Simulation summary

cubic Ni$_{6}$Ga$_{2}$B (Fm$\bar{3}$m, no. 225) / r²SCAN / volume: 10.7 Å³/atom
rhombohedral BTO (R3m, no. 160), (11$\bar{2}$0)-plane biaxial strain: -0.8% / r²SCAN / volume: 12.9 Å³/atom; vs experiment: unstrained BaTiO3 (R3m): volume = 12.84 Å³/atom (diffraction)
cubic KTO / r²SCAN / volume: 12.7 Å³/atom; vs experiment: volume = 12.69 Å³/atom (298 K, diffraction)
orthorhombic LaPdZn (Pnma, no. 62), under uniaxial strain of -1% in the [001] direction / SevenNet-l3i5 (machine-learned potential) / volume: 22.0 Å³/atom